Simulation summary

- film of R-3c Al2O3(0001) on P-3m1 SrMg2N2(0001): r2SCAN+rVV10 work of interfacial separation 2.24 J/m², shortest distance across the interface 1.84 angstrom, interface dipole barrier -0.813 eV
- Ga2 O9 Y4 (P2_1/c), Ga-site Cr (CrGa), atomic position 4e: 0.45, 0.17, 0.12: r2SCAN with HSE06 band edges (+2/+3) defect level above the top of the valence band 1.11 eV, (+2/+3) defect level below the bottom of the conduction band 4.23 eV, (+1/+2) defect level above the top of the valence band 1.76 eV, (+1/+2) defect level below the bottom of the conduction band 3.57 eV, (0/+1) defect level above the top of the valence band 3.50 eV, (0/+1) defect level below the bottom of the conduction band 1.84 eV
- C4HClN2S2 (P2_1/c), under 0.5 GPa pressure: r2SCAN+D3(BJ) volume per atom 15.4 Å^3/atom; vs experimental value: C4HClN2S2 (P21/c) at ambient pressure: volume 16.40 Å³/atom (100 K, diffraction)
- lanthanum oxybromide (P4/nmm): r²SCAN formation energy -3.29 eV atom⁻¹